DFT results

With PBEsol, we obtain for rocksalt AgBr [Fm$\bar{3}$m] a V/N of 23 A^3/atom. In the lab, it shows a volume of 24.04 Å³/atom (diffraction).
With WC, we obtain for BiLaCs$_2$S$_4$ [P2/m] (constrained to the Rb$_2$LaBiS$_4$ lattice) a computed band-gap energy of 1.8 eV.
With r2SCAN, we obtain for NiCuBa$_2$Ge$_6$ [Amm2] (under an applied pressure of 8 GPa) a density of states N(E) averaged over approximately E$_F$ ± 0.2 eV of 0.297 states/eV per atom.
Calculations on LiRhS2 [P-3m1] (at 300 K) with r2SCAN yield a median speed of heat-carrying phonons along the lowest-κ direction of 1.5 km s⁻¹ and a median relaxation time τ of the heat carriers in the most thermally resistive direction of 7.3 ps.
Calculations on a tetragonal TiAl(110)/cubic Co$_2$MnSi(110) junction with r2SCAN+rVV10 yield a separation work of 3.70 J m-2, a shortest nearest-neighbor distance across the interface of 2.44 angstrom and a contact potential difference Φ(TiAl) − Φ(Co$_2$MnSi) of -0.61 eV.
Calculations on a W$_{10}$O$_{29}$(100) slab [P2/m] (WO termination above O, O and O) with r2SCAN yield a work function Φ of 6.3 eV.
With r2SCAN+U, we obtain for CrGaAsO$_6$ [P4$_2$nm] a pressure coefficient of the band gap dE_g/dP of 7.7 meV/GPa, a computed band-gap deformation potential dE_g/d ln V of -1.85 eV, a computed a$_V$ (lowest direct gap) of -1.95 eV, a logarithmic derivative of the magnetic moment with respect to volume of 0.69 and a hydrostatic bulk modulus of 240 GPa.
With r2SCAN, we obtain for SnCu$_2$Se$_2$S [Cmc2$_1$] a band center ε_4p − E$_F$ of occupied Se states of -3.78 eV, an occupation n_3p per S atom of 4.7 and a band center ε_3p − E$_F$ of occupied S states of -4.89 eV.